{"formula": "MgFe2Pd8", "sg": "C2/m", "xc": "r²SCAN with spin–orbit coupling", "anisotropy constant K [MJ/m³]": 0.62, "magnetic anisotropy energy (MAE) [meV per magnetic atom]": 0.31, "μ₀H_a [T]": 2.5, "magnetic hardness parameter √(K/(μ₀M_s²))": 1.44, "upper limit of the energy product [kJ/m³]": 74, "net spin magnetization [T]": 0.61}
{"formula": "hexagonal Nd4FeOS6", "sg": "P63mc, #186", "xc": "r²SCAN and HSE06", "piezoelectric stress coefficient e_33 maximized over crystal orientation [C/m²]": 0.53, "highest longitudinal piezoelectric charge constant d [pC/N]": 9.0, "max. shear d coefficient [pC/N]": 21.8, "magnitude of the hydrostatic piezoelectric coefficient d_h [pC/N]": 2.9, "largest longitudinal piezoelectric voltage constant [mV m/N]": 49.6, "highest electromechanical coupling constant K² (thickness mode) [%]": 1.4}
{"formula": "Sc2NbVIr4Sb4", "sg": "I-4", "xc": "r2SCAN", "cell volume per atom [Å³/atom]": 19.9}
{"formula": "monoclinic Cs3Ba2USe6", "sg": "C2/m, #12", "case": "at 300 K", "xc": "r²SCAN+rVV10", "phonon frequency below which 50% of the heat is carried for a grain size of 100 nm [cm⁻¹]": 37, "phonon frequency below which 90% of the heat is carried for a grain size of 100 nm [cm⁻¹]": 93}
{"formula": "monoclinic Ag2As3Se6", "sg": "C2/m, #12", "xc": "r2SCAN", "EFG V_zz (Ag) [×10²¹ V/m²]": 1.22, "EFG asymmetry (Ag)": 0.86}
{"formula": "rhombohedral potassium chromium disulfide", "sg": "R-3m, #166", "xc": "r2SCAN", "hull distance [meV/atom]": 0.0, "cohesive energy E_c [eV atom⁻¹]": 3.82, "crystallographic density D_x [g cm⁻³]": 3.16}
{"formula": "ScGe", "sg": "Cmcm", "xc": "the RPA on formation and cohesion (on r²SCAN's orbitals)", "RPA atomization energy per atom [eV atom⁻¹]": 4.73, "E_f (RPA) [eV atom⁻¹]": -0.83}
{"formula": "orthorhombic Rh3SbTe2", "sg": "Cmcm, #63", "xc": "r²SCAN+rVV10", "bulk modulus B_0 [GPa]": 147}
{"formula": "F-43m LiZnP(110) on Pnma SrGd2O4(001)", "xc": "r²SCAN+rVV10 with HSE06 band edges", "remark": "4f levels left out", "valence band discontinuity ΔE_v (positive if higher in the film) [eV]": 2.42, "conduction band discontinuity ΔE_c (positive if higher in the film) [eV]": -0.817}
{"formula": "hexagonal TbRhIn", "sg": "P-62m, #189", "xc": "r2SCAN", "rigidity modulus [GPa]": 32.3, "Young's modulus [GPa]": 88.0, "Poisson coefficient": 0.36, "crystallographic density D_x [g cm⁻³]": 9.87, "bulk modulus −V(∂P/∂V) [GPa]": 107, "universal anisotropy index (5G_V/G_R + K_V/K_R − 6)": 0.41}
{"formula": "tetragonal lutetium orthovanadate", "sg": "P4/nbm, #125", "xc": "r2SCAN", "m* of holes parallel to the (001) plane [m₀]": 3.2, "c-axis hole mass m_h,c [m₀]": 6.4}
{"formula": "Ga2O(PO4)", "sg": "P-1", "case": "at 600 K", "xc": "r2SCAN", "median mean free path of heat carriers [nm]": 2.3, "median velocity of the phonons responsible for heat conduction [km s⁻¹]": 3.2, "median relaxation time of heat-carrying phonons [ps]": 0.81}
{"formula": "Nb4NiB", "sg": "P4/mcc", "xc": "r2SCAN", "reflectivity (450 nm) [%]": 55, "reflectivity (550 nm) [%]": 59, "reflectivity (633 nm) [%]": 61, "reflectivity (650 nm) [%]": 61}
{"formula": "Ba3CeRe2N8", "sg": "P-3m1", "xc": "r2SCAN", "cell volume per atom [Å³/atom]": 18.0}
{"formula": "Cu2MgSnSe4", "sg": "I-4", "case": "Mg on Cu's site, site 2c at 0 0.5 0.25", "xc": "HSE06", "(0/+1) defect level above the top of the valence band [eV]": 0.96, "(0/+1) defect level below the bottom of the conduction band [eV]": 0.01}
{"formula": "hexagonal Ca3SbN", "sg": "P63/mmc, #194", "xc": "r2SCAN", "cell volume per atom [Å³/atom]": 24.1, "expt.": "Ca3SbN (Pm-3m): volume 22.87 Å³/atom (diffraction)"}
{"formula": "LiMnTiF6", "sg": "P321", "xc": "r²SCAN+U", "remark": "has imaginary modes; without LO-TO splitting", "highest phonon wavenumber at q = 0 (without LO–TO splitting) [cm⁻¹]": 574}
{"formula": "monoclinic Ca4Cu2Zn3", "sg": "C2/m, #12", "xc": "r2SCAN", "number of electrons in occupied 3d states per Cu atom": 9.8, "occupied Cu 3d band centre relative to E_F [eV]": -3.25, "number of electrons in occupied 3d states per Zn atom": 10, "occupied Zn 3d band centre relative to E_F [eV]": -7.34}
{"formula": "ReTc", "sg": "P-6m2", "xc": "r2SCAN", "EFG V_zz (Re) [×10²¹ V/m²]": 2.25, "EFG asymmetry (Re)": 0.00, "Re quadrupolar coupling constant C_Q (absolute value) [MHz]": 105, "position of the highest-frequency peak in the rhenium NQR spectrum [MHz]": 31.6, "EFG V_zz (Tc) [×10²¹ V/m²]": -5.53, "EFG asymmetry (Tc)": 0.00}
{"formula": "CaIr2B2", "sg": "Fddd", "case": "holes", "xc": "HSE06 with spin–orbit coupling", "S (900 K, doping 1e+18 cm⁻³) [uV/K]": 21, "S (900 K, doping 1e+19 cm⁻³) [uV/K]": 21, "S (900 K, doping 1e+20 cm⁻³) [uV/K]": 23, "S (900 K, doping 1e+21 cm⁻³) [uV/K]": 35}
{"formula": "trigonal YZrIrO6", "sg": "P-31c, #163", "xc": "r2SCAN", "in-plane electron effective mass m*_ab [m₀]": 6.7}
{"formula": "tetragonal ordered Mg0.5Cd0.5S", "sg": "I-42d, #122", "xc": "HSE06", "net spin moment [μB/atom]": 0.00}
{"formula": "monoclinic Sc2IrGe3", "sg": "Cm, #8", "xc": "r2SCAN", "cell volume per atom [Å³/atom]": 17.7}
{"formula": "orthorhombic manganese orthosilicate", "sg": "Pnma, #62", "xc": "r²SCAN+rVV10", "second-order elastic constant C33 [GPa]": 260, "second-order elastic constant C44 [GPa]": 51.1, "second-order elastic constant C66 [GPa]": 42.1}
{"formula": "orthorhombic Ca2ZnO3", "sg": "Cmc21, #36", "case": "at 300 K", "xc": "r2SCAN", "phonon frequency below which 50% of the heat is carried for a grain size of 100 nm [cm⁻¹]": 93, "phonon frequency below which 90% of the heat is carried for a grain size of 100 nm [cm⁻¹]": 223}
{"formula": "Sc6AlN7", "sg": "I4/mmm", "xc": "PET-OMAD-S (machine-learned potential)", "second-order elastic constant C44 [GPa]": 169.5, "Poisson's ratio (Voigt–Reuss–Hill average)": 0.171, "aggregate compressional wave velocity V_P [km s⁻¹]": 9.771, "polycrystalline transverse sound velocity [km s⁻¹]": 6.157, "θ_D^el [K]": 912.9}
{"formula": "chalcopyrite CdGeAs2", "sg": "I-42d", "case": "As on Cd's site, in the growth that favours it most", "xc": "r²SCAN+rVV10 with HSE06 band edges", "formation energy with the Fermi level at midgap [eV]": 1.43}
{"formula": "MnFe2PdNi2", "case": "(110) thin film, about 7 Å thick (on the ordered crystal's own axes)", "xc": "HSEsol", "remark": "doubtful", "work function φ [eV]": 4.38}
{"formula": "rhombohedral Y3Ni8Zn", "sg": "R3m, #160", "xc": "r2SCAN", "Y 4d projected DOS at the Fermi level (states/eV per Y atom)": 0.29, "Ni 3d projected DOS at the Fermi level (states/eV per Ni atom)": 0.66, "Zn 3d projected DOS at the Fermi level (states/eV per Zn atom)": 0.004}
{"formula": "trigonal HfWGaC", "sg": "P-3m1, #164", "xc": "PBEsol", "lowest optical phonon frequency at Γ (imaginary shown as negative) [cm⁻¹]": 62.31, "phonon contribution to the basal-plane electrical resistivity at 300 K [uOhm cm]": 28.05, "phonon-induced electrical resistivity in the c direction at 300 K [uOhm cm]": 111.6, "electron-phonon coupling parameter": 0.546, "conduction-electron mean free path at 300 K [nm]": 6.422}
{"formula": "tetragonal La2RhCu3As4", "sg": "P-4m2, #115", "xc": "r2SCAN", "EFG V_zz (La) [×10²¹ V/m²]": 2.01, "EFG asymmetry (La)": 0.23, "La quadrupolar coupling constant C_Q (absolute value) [MHz]": 9.99, "position of the highest-frequency peak in the lanthanum NQR spectrum [MHz]": 2.13, "EFG V_zz (Rh) [×10²¹ V/m²]": 1.58, "EFG asymmetry (Rh)": 0.00}
{"formula": "tetragonal SrRh2Sn2", "sg": "P4/nmm, #129", "xc": "PBEsol with spin–orbit coupling", "superconducting energy gap [meV]": 0.024, "London penetration length [nm]": 65, "coherence length ξ [nm]": 2900, "electronic specific heat coefficient γ including electron-phonon enhancement [mJ/(K² mol of formula units)]": 7.9, "density of states at the Fermi level for both spins [per eV per atom]": 0.48, "plasma energy ħω_p [eV]": 3.6}